First ionization energy
- copper: 745 kJ/mol
- zinc: 906 kJ/mol